According to r²SCAN+rVV10 with HSE06 band edges, Cmc2_1 ZrGeTe4(010) covered by Fd-3m Si(110) has a hole barrier from Si into ZrGeTe4 of -0.22 eV and an electron barrier from ZrGeTe4 into Si of 0.26 eV.
According to r²SCAN and r²SCAN+rVV10, Sb2O2(SO4) in P2_12_12, No. 18 has a largest linear electro-optic coefficient of 3.66 pm/V, a maximum n³r of 24.4 pm/V and a max. EO figure of merit n³r/εr (εr parallel to the field) of 2.16 pm/V.
At the DFT-r2SCAN level, Zr6IrIn2 in P-62m, No. 189 shows a first-neighbor distance r(Zr–Ir) of 2.68 Å and a first-neighbor distance r(Zr–In) of 3.05 Å.
At the DFT-r2SCAN level, C38-type manganese aluminum germanide (under biaxial strain of -1% in the (110) plane) shows a wavenumber of the lowest-lying optical phonon at the Brillouin zone centre (negative if imaginary) of 124.0 cm^-1.
According to r²SCAN+U, a random alloy of Ba2V0.75Fe0.25O4 in P21/c has a mean magnitude of ms(Fe) inside atomic spheres of 3.67 Bohr magnetons and a mean magnitude of ms(V) inside atomic spheres of 0.46 Bohr magnetons.
According to DFT-r2SCAN, Rb2NaZnF6 in Fm-3m has an ε2^inter(3 eV) of 0.73 and an ε2^inter(5 eV) of 0.00.
According to DFT-PBEsol, ordered Ga0.4Al0.6N in I4/mmm, No. 139 (P = 8 GPa) has a calculated band gap of 2.15 eV. In the lab, Ga0.4Al0.6N (alloy, P63mc) shows a band gap of 5.0 eV (film, 10 K, band-edge photoluminescence peak).
At the DFT-r2SCAN level, HfTi2NiIr2Al3 in Amm2, No. 38 shows a C_abs/V of a small sphere in water (400–700 nm) of 11 μm²/μm³ and a C_abs/V of a small sphere in water (700–1350 nm) of 2.9 μm²/μm³.